DFT results

Na2Si2O5 (space group P21/c); r2SCAN; ε(0) 5.0
AlTe (space group R3m); r²SCAN and r²SCAN+rVV10; ε(0) 8.6
Ba2CrN3 (space group P-1); r2SCAN; ε(0) 19.5
MgCd4S5 (space group Imm2); PBEsol; ε(0) 9.0
BeAlSiP3 (space group Cc); r2SCAN; ε(0) 10.0
α-Bi2O3; r2SCAN; ε(0) 31.9 [lab value: static permittivity = 18.2 (298 K, at 2 MHz)]
Mn2GeO4 (space group Pnma); r²SCAN+U and HSE06; ε(0) 10.0
Ba2ZnO3 (space group C2/c); r2SCAN; ε(0) 15.5
CaCuP2O7 (space group P21/c); HSEsol; ε(0) 7.6 [lab value: static permittivity = 9.8 (monoclinic, ceramic, LCR meter)]
BaGd2ZnO5 (space group Pnma); PBE+D3; ε(0) 23.8 [lab value: static permittivity = 17.2 (ceramic, at 9.8 GHz)]
CdSiSb2 (space group I-42d); r²SCAN and r²SCAN+rVV10; ε(0) 16.0
AgFeV2O7 (space group P-1); r²SCAN+U and HSE06; ε(0) 14.8
Cu2ScGaO4 (space group P-3m1); r2SCAN; ε(0) 11.2
Ba2H3Br (space group P-3m1); BLYP; ε(0) 14.0
MgHgCd2Se4 (space group I-42m); HSEsol; ε(0) 10.2
Ag2AuGaF6 (space group C2/m); r2SCAN; ε(0) 7.6